Simulation summary

[PET-OMAD-S (machine-learned potential)] L12 Ag3Au: lowest Γ-point phonon frequency excluding acoustic modes (imaginary reported as negative) = 104.0 cm⁻¹, linear CTE α_avg (300 K) = 15.48 ×10⁻⁶ K⁻¹, average Grüneisen parameter at room temperature = 2.353, constant-pressure heat capacity (Cp) at room temperature = 100.36 J/(mol K), S_298.15 = 167.52 J/(mol K)
[PET-OMAD-S (machine-learned potential)] MoZrC2 (P-6m2, No. 187): lowest Γ-point phonon frequency excluding acoustic modes (imaginary reported as negative) = 169.0 cm⁻¹, linear CTE α_avg (300 K) = 5.753 ×10⁻⁶ K⁻¹, CTE perpendicular to c at room temperature = 6.803 ×10⁻⁶ K⁻¹, linear expansion coefficient α∥c at room temperature = 3.651 ×10⁻⁶ K⁻¹, average Grüneisen parameter at room temperature = 1.741, constant-pressure heat capacity (Cp) at room temperature = 72.68 J/(mol K)
[DFT-PBEsol] Ba2CuO2I (R-3m): lowest Γ-point phonon frequency excluding acoustic modes (imaginary reported as negative) = 43.85 cm⁻¹, ε∞ (isotropic average) = 4.210, linear CTE α_avg (300 K) = 11.64 ×10⁻⁶ K⁻¹, average Grüneisen parameter at room temperature = 1.090, constant-pressure heat capacity (Cp) at room temperature = 136.62 J/(mol K), S_298.15 = 222.90 J/(mol K)
[DFT-PBEsol] TiTa2C3 (Immm, No. 71): lowest Γ-point phonon frequency excluding acoustic modes (imaginary reported as negative) = 144.8 cm⁻¹, linear CTE α_avg (300 K) = 5.236 ×10⁻⁶ K⁻¹, average Grüneisen parameter at room temperature = 1.770, constant-pressure heat capacity (Cp) at room temperature = 109.74 J/(mol K), S_298.15 = 108.60 J/(mol K)
[DFT-PBEsol] BiPdMg (F-43m, No. 216): lowest Γ-point phonon frequency excluding acoustic modes (imaginary reported as negative) = 133.7 cm⁻¹, linear CTE α_avg (300 K) = 13.02 ×10⁻⁶ K⁻¹, average Grüneisen parameter at room temperature = 1.723, constant-pressure heat capacity (Cp) at room temperature = 74.19 J/(mol K), S_298.15 = 119.13 J/(mol K)
[PET-OMAD-S (machine-learned potential)] PtAl3 (P-6m2): lowest Γ-point phonon frequency excluding acoustic modes (imaginary reported as negative) = 101.4 cm⁻¹, linear CTE α_avg (300 K) = 13.66 ×10⁻⁶ K⁻¹, CTE perpendicular to c at room temperature = 23.93 ×10⁻⁶ K⁻¹, linear expansion coefficient α∥c at room temperature = -6.881 ×10⁻⁶ K⁻¹, average Grüneisen parameter at room temperature = 1.717, constant-pressure heat capacity (Cp) at room temperature = 93.64 J/(mol K)
[PET-OMAD-S (machine-learned potential)] SnPdMgAg (F-43m, No. 216): lowest Γ-point phonon frequency excluding acoustic modes (imaginary reported as negative) = 81.93 cm⁻¹, linear CTE α_avg (300 K) = 21.62 ×10⁻⁶ K⁻¹, average Grüneisen parameter at room temperature = 2.772, constant-pressure heat capacity (Cp) at room temperature = 101.20 J/(mol K), S_298.15 = 167.92 J/(mol K)
[PET-OMAD-S (machine-learned potential)] AlB2-type TiB2: lowest Γ-point phonon frequency excluding acoustic modes (imaginary reported as negative) = 503.5 cm⁻¹, linear CTE α_avg (300 K) = 5.741 ×10⁻⁶ K⁻¹, CTE perpendicular to c at room temperature = 2.079 ×10⁻⁶ K⁻¹, linear expansion coefficient α∥c at room temperature = 13.07 ×10⁻⁶ K⁻¹, average Grüneisen parameter at room temperature = 1.415, constant-pressure heat capacity (Cp) at room temperature = 44.43 J/(mol K); vs lab value: linear thermal expansion coefficient 8.1 10⁻⁶/K (AlB2 type), linear thermal expansion coefficient 5.9 10⁻⁶/K (in the basal plane, 300 K, high-temperature X-ray powder diffraction), linear thermal expansion coefficient 8.6 10⁻⁶/K (hexagonal, along c, 298 to 1273 K), heat capacity 45.6 J/(mol K) (298.15 K)
[DFT-PBEsol] Nowotny–Juza ZnLiP: lowest Γ-point phonon frequency excluding acoustic modes (imaginary reported as negative) = 236.0 cm⁻¹, linear CTE α_avg (300 K) = 15.00 ×10⁻⁶ K⁻¹, average Grüneisen parameter at room temperature = 1.345, constant-pressure heat capacity (Cp) at room temperature = 66.12 J/(mol K), S_298.15 = 73.44 J/(mol K)
[DFT-PBEsol] L21 AlCu2Ti, at a pressure of 16 GPa: lowest Γ-point phonon frequency excluding acoustic modes (imaginary reported as negative) = 173.5 cm⁻¹, linear CTE α_avg (300 K) = 7.470 ×10⁻⁶ K⁻¹, average Grüneisen parameter at room temperature = 1.556, constant-pressure heat capacity (Cp) at room temperature = 91.20 J/(mol K), S_298.15 = 107.92 J/(mol K)
[DFT-PBEsol] NiTaSi (F-43m, No. 216): lowest Γ-point phonon frequency excluding acoustic modes (imaginary reported as negative) = 239.2 cm⁻¹, linear CTE α_avg (300 K) = 6.923 ×10⁻⁶ K⁻¹, average Grüneisen parameter at room temperature = 1.616, constant-pressure heat capacity (Cp) at room temperature = 69.96 J/(mol K), S_298.15 = 88.02 J/(mol K)
[DFT-PBEsol] Ag2Sc (I4/mmm, No. 139): lowest Γ-point phonon frequency excluding acoustic modes (imaginary reported as negative) = 130.0 cm⁻¹, linear CTE α_avg (300 K) = 13.48 ×10⁻⁶ K⁻¹, CTE perpendicular to c at room temperature = 12.75 ×10⁻⁶ K⁻¹, linear expansion coefficient α∥c at room temperature = 14.95 ×10⁻⁶ K⁻¹, average Grüneisen parameter at room temperature = 1.888, constant-pressure heat capacity (Cp) at room temperature = 74.19 J/(mol K)